Computed values

r²SCAN+U gives RbUO3 (Pm-3m) a volume of 16.3 Å³/atom. In the lab, it shows a volume of 16.15 Å³/atom (diffraction).

r²SCAN with HSE06 band edges gives Er on Zr's site in RbZr2(PO4)3 (R-3c) (in the growth that favours it most) (remark: further charges may be stable) a formation energy with Fermi level at valence band top (charge 0) of 1.81 eV and a formation energy with Fermi level at valence band top (charge -1) of 3.31 eV.

TM predicts that SrYNO (#123) (remark: doubtful) has a mean electron mass of 0.24 m_e.

r2SCAN gives YAu$_3$ (#194) a permittivity at 633 nm (ε1) of -12 and a permittivity at 633 nm (ε2) of 9.8.